[WC] perovskite potassium zinc fluoride, -1.2% biaxial strain parallel to (110): mean atomic volume = 13.1 Å^3/atom [expt.: unstrained KZnF3 (Pm-3m): volume 13.29 Å³/atom (diffraction)]
[r²SCAN] Ca5Al2Bi (I4/mcm): Fermi-level density of states g(EF) in the presence of SOC = 0.61 per eV per atom
[r²SCAN] Sr3BCNCl2 (No. 62): hole effective mass along b = 1.7 m_0, effective mass of holes in the c direction = 12 m_0, hole effective mass along a = 21 m_0
[PET-MAD-S 1.6 (machine-learned potential)] Hf4PdGa (I422): mean atomic volume = 19.7 Å^3/atom